Crystal  Space group  Case  Functional  Result  experimental value
PuRb₂O₂Cl₄  C2/m  -  r2SCAN+U  magnetisation μ_0M 0.095 T  -
HfPb₂S₄  Pbam  -  r2SCAN+rVV10  B_0 44 GPa  -
Y8GaAl2  C2/m  -  DFT-r2SCAN  PDOS(E_F) of yttrium 4d orbitals per eV per atom of Y 0.92; PDOS(E_F) of gallium 4s orbitals per eV per atom of Ga 0.018; PDOS(E_F) of gallium 4p orbitals per eV per atom of Ga 0.38; PDOS(E_F) of aluminum 3p orbitals per eV per atom of Al 0.24  -
TaYSr₂O₆  I4/m  n-type carriers  r2SCAN with spin–orbit coupling  Seebeck coefficient α for a doping density of 1e+18/cm³ at 900 K -744 μV K⁻¹; Seebeck coefficient α for a doping density of 1e+19/cm³ at 900 K -546 μV K⁻¹; Seebeck coefficient α for a doping density of 1e+20/cm³ at 900 K -349 μV K⁻¹; Seebeck coefficient α for a doping density of 1e+21/cm³ at 900 K -161 μV K⁻¹  -
ScRh2Ge  Cmcm  -  DFT-r2SCAN  real part of the relative permittivity at 633 nm 4.2; imaginary part of the relative permittivity at 633 nm 21  -
HfO₂  Pbca  -  DFT-r2SCAN  Pugh's ductility index (B/G) 2.10; speed of longitudinal sound waves 6.03 km s⁻¹; transverse elastic wave velocity v_t 3.26 km s⁻¹; average acoustic velocity 3.63 km s⁻¹; Debye temperature 479 K; minimum lattice thermal conductivity κ_min 1.4 W/m-K  HfO2 (P21/c): Debye temperature 484 K (polycrystal, from elastic constants, from sonic-resonance elastic moduli)
CrLa₆Ge₂S₁₄  P1  T/K = 600  DFT-r2SCAN  lattice thermal conductivity κ_L in the a direction 0.88 W/m-K; lattice thermal conductivity along the b axis 0.80 W/m-K; κ_ph ∥ c 0.80 W/m-K  -
PtYbGe(001) surface  Pnma  t_film = 3.7 Å  DFT-PBEsol  vacuum work function 2.93 eV  -